Calculated properties

- triclinic C₁₀H₈CoN₆O₄S₂ [P-1, #2]: r²SCAN+rVV10 50 K vibrational entropy 43 J/(mol K), 100 K vibrational entropy 127 J/(mol K), 200 K vibrational entropy 270 J/(mol K), 298 K vibrational entropy 394 J/(mol K), 600 K vibrational entropy 707 J/(mol K), 1000 K vibrational entropy 1011 J/(mol K)
- orthorhombic SnY [Cmcm, #63]: r2SCAN meta-GGA E_above_hull 0.0 meV atom⁻¹, crystal binding energy relative to isolated atoms 4.54 eV atom⁻¹, N(E_F) 0.53 per eV per atom, Sommerfeld constant without mass enhancement 2.48 mJ/(mol K²), mass per unit volume 6.26 g/cm3, formation enthalpy with spin-orbit coupling -0.855 eV atom⁻¹
- Ba2Zn3Sb2O2 [I4/mmm]: r2SCAN meta-GGA E_above_hull 65 meV atom⁻¹, crystal binding energy relative to isolated atoms 3.48 eV atom⁻¹, N(E_F) 0.03 per eV per atom, Sommerfeld constant without mass enhancement 0.54 mJ/(mol K²), mass per unit volume 6.43 g/cm3, formation enthalpy with spin-orbit coupling -1.340 eV atom⁻¹
- hexagonal Nd₃NaGeS₇ [P6₃, #173]: r2SCAN meta-GGA Cv (T = 50 K) 70 J/(mol K), Cv (T = 100 K) 164 J/(mol K), Cv (T = 200 K) 247 J/(mol K), Cv (T = 298 K) 274 J/(mol K), Cv (T = 600 K) 293 J/(mol K), Cv (T = 1000 K) 296 J/(mol K)
- orthorhombic Ag₅CuCa₆ [Cmmm, #65]: r2SCAN meta-GGA E_above_hull 50 meV atom⁻¹, crystal binding energy relative to isolated atoms 2.79 eV atom⁻¹, N(E_F) 0.82 per eV per atom, Sommerfeld constant without mass enhancement 23.0 mJ/(mol K²), mass per unit volume 4.75 g/cm3
- RuSi [Cmcm]: PBEsol+DMFT coefficient of the T-linear term in the electronic heat capacity 4.204 mJ/(mol K²)
- AgAlSnSe4 [I-4]: r²SCAN+rVV10 Cv (T = 50 K) 68.6 J/(mol K), Cv (T = 100 K) 116.2 J/(mol K), Cv (T = 200 K) 152.6 J/(mol K), Cv (T = 298 K) 163.8 J/(mol K), Cv (T = 600 K) 171.5 J/(mol K), Cv (T = 1000 K) 173.6 J/(mol K)
- α-Sn: r2SCAN meta-GGA E_above_hull 0.0 meV atom⁻¹, crystal binding energy relative to isolated atoms 3.26 eV atom⁻¹, N(E_F) 0.015 per eV per atom, Sommerfeld constant without mass enhancement 0.03 mJ/(mol K²), mass per unit volume 5.57 g/cm3 [experimental value: cohesive energy 72.2 kcal/mol (α (grey tin), heat of sublimation), density 5.75 g/cm³ (grey, diamond, 298 K); Sn (I41/amd): Sommerfeld coefficient 1.78 mJ/(mol K²) (from the heat capacity)]
- monoclinic Zn₂La₂Ge [C2/m, #12]: r2SCAN meta-GGA E_above_hull 74 meV atom⁻¹, crystal binding energy relative to isolated atoms 3.52 eV atom⁻¹, N(E_F) 0.65 per eV per atom, Sommerfeld constant without mass enhancement 7.70 mJ/(mol K²), mass per unit volume 6.32 g/cm3
- orthorhombic AlTiSi [Cmcm, #63]: PBEsol+DMFT coefficient of the T-linear term in the electronic heat capacity 4.083 mJ/(mol K²)
- C15 LaPt2 [Fd-3m]: r2SCAN meta-GGA total e–ph coupling constant 0.22, percentage of the electron-phonon coupling constant λ from the three lowest branches 29 %, superconducting critical temperature T_c 0.00 K, T_c (anisotropic) 0.00 K, electronic heat capacity coefficient renormalised by electron-phonon coupling 2.6 mJ/(K² mol of formula units), total DOS at the Fermi level (both spins) 0.30 per eV per atom [experimental value: superconducting temperature 0.46 K, Sommerfeld coefficient 1.17 mJ/(mol K²) (low-temperature heat capacity)]
- tetragonal Co₄TiZr₃Si₄ [I4mm, #107]: PBEsol+DMFT coefficient of the T-linear term in the electronic heat capacity 33.16 mJ/(mol K²)
- cubic RuMoWV [F-43m, #216]: r2SCAN meta-GGA E_above_hull 90 meV atom⁻¹, crystal binding energy relative to isolated atoms 6.23 eV atom⁻¹, N(E_F) 0.81 per eV per atom, Sommerfeld constant without mass enhancement 7.60 mJ/(mol K²), mass per unit volume 12.26 g/cm3, formation enthalpy with spin-orbit coupling -0.078 eV atom⁻¹
- orthorhombic GaMg₂AgSe₄ [Pmn2₁, #31]: a learned potential, harmonic, on a structure that the potential relaxed and DFT didn't first phononic band gap edge ratio from a machine-learned interatomic potential (upper/lower, 1 when there is no gap) 1.07, ZPE (MLIP) 31.6 meV atom⁻¹, vibrational contribution to the entropy at T = 298 K (ML potential) 288.8 J/(mol K)
- monoclinic GaSc₅N₆ [P2/m, #10]: r2SCAN meta-GGA min. optical phonon freq. at Γ (imag. as negative) 98.99 cm^-1, isotropically averaged linear thermal expansion coefficient (TEC) at 300 K 8.979 ppm/°C, Grüneisen parameter at 300 K 2.023, heat capacity at constant pressure (300 K) 232.1 J/(mol K), standard entropy at 298.15 K 200.3 J/(mol K)
- trigonal Zn₆MnSc₂ [P-3m1, #164]: r2SCAN meta-GGA E_above_hull 67 meV atom⁻¹, crystal binding energy relative to isolated atoms 2.49 eV atom⁻¹, N(E_F) 0.61 per eV per atom, Sommerfeld constant without mass enhancement 12.87 mJ/(mol K²), mass per unit volume 6.08 g/cm3